Simulation summary

According to DFT (r2SCAN), orthorhombic K₂Na₃TlO₄ in Pnnm has a r2SCAN gap without SOC of 1.83 eV.

At the DFT (r2SCAN) level, monoclinic RhI₃ in C2/m shows a r2SCAN gap without SOC of 1.16 eV. In experiments on it, the optical gap is 1.2 eV (powder).

At the DFT (r2SCAN) level, tetragonal Ag₃CuIn₄Te₈ in P4̄ shows a r2SCAN gap without SOC of 0.53 eV.

At the DFT (r2SCAN) level, monoclinic RbTlCO₃ in C2/m shows a r2SCAN gap without SOC of 3.20 eV.

According to DFT (r2SCAN), triclinic La₃Bi₁₃Ti₁₂O₄₈ in P1 has a r2SCAN gap without SOC of 2.73 eV.

According to DFT (r2SCAN), rhombohedral PaOSI in R3m has a r2SCAN gap without SOC of 0.99 eV.

At the DFT (r2SCAN) level, orthorhombic InTaO₄ in Pbcn shows a r2SCAN gap without SOC of 3.67 eV.

According to DFT (r2SCAN), cubic CuPF₆ in Fm3̄m has a r2SCAN gap without SOC of 1.37 eV.

At the DFT (r2SCAN) level, triclinic (N₂H₅)₄(P₄O₁₂) in P1̄ shows a r2SCAN gap without SOC of 5.76 eV.

At the DFT (r2SCAN) level, tetragonal K₂BaSb₂O₇ in I4/mmm shows a r2SCAN gap without SOC of 0.83 eV.

At the DFT (r2SCAN) level, Rb2KGaCl6 in P-3m1 shows a r2SCAN gap without SOC of 3.95 eV.

At the DFT (r2SCAN) level, orthorhombic C₂H₃Cl₃GaN in Pnma shows a r2SCAN gap without SOC of 5.59 eV.